SnSiO4 (space group P2221)
functional: HSE
computed Eg^dir: 4.764 eV

beta-sodium gallate
functional: HSE
computed Eg^dir: 4.648 eV

BN (boron nitride) (space group #42), biaxially strained by +2% in the (010) plane
functional: HSE
computed Eg^dir: 5.733 eV
measured: BN (hexagonal layered, P63/mmc): smallest direct gap 6.36 eV (film, 300 K, photocurrent excitation spectroscopy)

CdAg2GeSe3Te (space group #8)
functional: HSE
computed Eg^dir: 0.698 eV
orientationally averaged effective hole mass (harmonic average): 0.240 mₑ

C20H10N4O2 (space group #2), under 3 GPa
functional: HSE06+D3(BJ)
computed Eg^dir: 1.729 eV
orientationally averaged effective hole mass (harmonic average): 2.346 mₑ

Mo4Bi3LuN12 (space group #5)
functional: HSE
computed Eg^dir: 1.896 eV

GaN (gallium(III) nitride) (space group #160), biaxially strained by -0.8% in the (0001) plane
functional: r²SCAN
computed Eg^dir: 2.285 eV
measured: unstrained GaN (wurtzite, P63mc): band gap 3.4 eV (optical)

AlScBaO4 (space group #74)
functional: HSE
computed Eg^dir: 4.677 eV

CdLiCl3 (space group #221)
functional: r²SCAN
computed Eg^dir: 3.422 eV

Rb4H2ClBr (space group P2/m), at 6 GPa
functional: BLYP
computed Eg^dir: 3.808 eV

Al7P2As3Bi2 (space group R3m), +0.8% biaxial strain in the (0001) plane
functional: HSE
computed Eg^dir: 0.400 eV

Cu6SrF8 (space group #148), biaxially strained by +2.25% in the (0001) plane
functional: TM
computed Eg^dir: 0.449 eV

KAsF4 (space group #5), +1.5% (001) biaxial strain, out-of-plane dimension fixed
functional: GW (G₀W₀@r²SCAN)
computed Eg^dir: 8.644 eV

CdZnBeTe3 (space group #9)
functional: WC
computed Eg^dir: 1.458 eV

Li2Sr2AsPO8 (space group #38)
functional: GGA-PBEsol
computed Eg^dir: 3.728 eV

PbAgCl3 (space group #6)
functional: r²SCAN
computed Eg^dir: 3.407 eV

Y2H2FBr3 (space group #156), cell parameters taken from Sc2H2FBr3
functional: r²SCAN+D3(BJ)
computed Eg^dir: 3.953 eV

Al4NP2As (space group #115), cell parameters taken from Ga4NP2As
functional: DFT-LDA
computed Eg^dir: 0.817 eV

Ga3AlSb2As2 (space group Pmm2)
functional: evGW@r²SCAN
computed Eg^dir: 1.044 eV

CdZn2Mg3Se3Te3 (space group #8)
functional: HSE
computed Eg^dir: 2.252 eV

Cu3Ag3P2S8 (space group #1)
functional: GGA-PBEsol
computed Eg^dir: 1.202 eV
measured: Ag1.5Cu1.5PS4 (alloy, Pmn21): band gap 2.37 eV (diffuse reflectance)

Zn2HgS2Te (space group Cm), on the lattice of Cd2HgS2Te
functional: HSE
computed Eg^dir: 0.993 eV

NbOBrI2 (space group #12), under 4 GPa
functional: HSE06+D3
computed Eg^dir: 1.562 eV

SnSi3O8 (space group #71), -2.25% strain applied along the [100] axis
functional: HSE06@PBE
computed Eg^dir: 5.962 eV

cubic double perovskite strontium aluminum tantalate, +2% [110] uniaxial strain, lateral dimensions fixed
functional: HSE
computed Eg^dir: 4.698 eV
median optical excitation energy: 10.46 eV

Al5N3PAs (space group #44), +1% (010) biaxial strain, out-of-plane dimension fixed
functional: HSE
computed Eg^dir: 0.882 eV

SnLaSbS6 (space group #149)
functional: HSE
computed Eg^dir: 1.992 eV
orientationally averaged effective hole mass (harmonic average): 1.400 mₑ

LaFClI (space group #160)
functional: TPSSh
computed Eg^dir: 3.980 eV

MgHfAs2 (space group R-3m), (11-20) surface, 11.4 Å film
functional: HSE
computed Eg^dir: 0.366 eV

Zr2AlLiO6 (space group #25)
functional: r²SCAN
computed Eg^dir: 2.872 eV

PNO2F6 (space group C2/m), at 2 GPa
functional: DFT-LDA
computed Eg^dir: 4.009 eV

cubic BaTiO3 (space group Pm-3m), -1.6% biaxial strain in the (001) plane
functional: GW (G₀W₀@PBE)
computed Eg^dir: 3.183 eV
measured: unstrained BaTiO3 (Pm-3m): band gap 3.41 eV (thermal gap from high-temperature equilibrium conductivity (above 600 C), conductivity minimum vs PO2)